r2SCAN meta-GGA predicts that intermetallic RuAg [R3̄m] has a wavenumber of the lowest-lying optical phonon at the Brillouin zone centre (negative if imaginary) of 100.9 cm-1.
DFT (PBEsol) gives half-Heusler LiGaSi a wavenumber of the lowest-lying optical phonon at the Brillouin zone centre (negative if imaginary) of 282.0 cm-1.
DFT (PBEsol) gives Ti₄CN₂ [I4/mmm] a wavenumber of the lowest-lying optical phonon at the Brillouin zone centre (negative if imaginary) of 239.2 cm-1.
DFT (PBEsol) predicts that MgAgAs-type HfNiSn has a wavenumber of the lowest-lying optical phonon at the Brillouin zone centre (negative if imaginary) of 173.1 cm-1, an average lattice thermal conductivity at 300 K of 18.73 W/(m·K) and a mean phonon thermal conductivity κ_ph at 300 K, excluding phonon-isotope scattering of 19.47 W/(m·K). Experimentally, HfNiSn (F-43m) has a thermal conductivity of 6.7 W/(m K) (300 K).
DFT (PBEsol) gives MgCd2S3 [I-4m2] a wavenumber of the lowest-lying optical phonon at the Brillouin zone centre (negative if imaginary) of 50.95 cm-1, an average lattice thermal conductivity at 300 K of 9.143 W/(m·K), a κ_L (⊥ c, 300 K) of 10.11 W/(m·K) and a mean phonon thermal conductivity κ_ph at 300 K, excluding phonon-isotope scattering of 9.399 W/(m·K).
r2SCAN meta-GGA gives intermetallic TiAg₂Al [P4mm] a wavenumber of the lowest-lying optical phonon at the Brillouin zone centre (negative if imaginary) of 87.79 cm-1, a 300 K lattice-scattering resistivity in the basal plane of 15.63 uOhm cm, a phonon-limited resistivity along the c axis at 300 K of 18.92 uOhm cm, an electron-phonon coupling constant λ of 0.302 and an electron mean free path λ (300 K) of 8.289 nm.
DFT (PBEsol) predicts that Al3NP2 [P3m1] (-1.6% biaxial strain in the (11-20) plane) has a wavenumber of the lowest-lying optical phonon at the Brillouin zone centre (negative if imaginary) of 80.35 cm-1.
DFT (PBE) gives the yttrium indium nitride YInN₂ [P4̄m2] a wavenumber of the lowest-lying optical phonon at the Brillouin zone centre (negative if imaginary) of 130.8 cm-1.
DFT (PBEsol) predicts that the aluminum gallium nitride Al₂GaN₃ [I4/mmm] has a wavenumber of the lowest-lying optical phonon at the Brillouin zone centre (negative if imaginary) of 202.9 cm-1, an average lattice thermal conductivity at 300 K of 26.59 W/(m·K), a κ_L (⊥ c, 300 K) of 30.34 W/(m·K), a lattice thermal conductivity κ_L along c at 300 K of 19.10 W/(m·K) and a mean phonon thermal conductivity κ_ph at 300 K, excluding phonon-isotope scattering of 26.75 W/(m·K).
MEAM (force field) predicts that MoSi2-type Ti₂Pd [I4/mmm] ((001)-plane biaxial strain: -1.5%) (remark: doubtful: it relaxed to a cell whose proportions differ from the given one's by over 8%) has a wavenumber of the lowest-lying optical phonon at the Brillouin zone centre (negative if imaginary) of 191.3 cm-1.
DFT (PBEsol) predicts that CuAu-ordered Ga₀.₅Al₀.₅As ((110)-plane biaxial strain: +2.4%) has a wavenumber of the lowest-lying optical phonon at the Brillouin zone centre (negative if imaginary) of 82.77 cm-1, an average lattice thermal conductivity at 300 K of 32.46 W/(m·K), a κ_L (⊥ c, 300 K) of 33.74 W/(m·K), a lattice thermal conductivity κ_L along c at 300 K of 29.91 W/(m·K) and a mean phonon thermal conductivity κ_ph at 300 K, excluding phonon-isotope scattering of 32.88 W/(m·K). Experimentally, unstrained Ga0.5Al0.5As (alloy, F-43m) has a thermal conductivity of 11 W/(m K) (alloy).
PBE+D3(BJ) predicts that ZnSiN₂ [R3̄m] has a wavenumber of the lowest-lying optical phonon at the Brillouin zone centre (negative if imaginary) of 118.2 cm-1.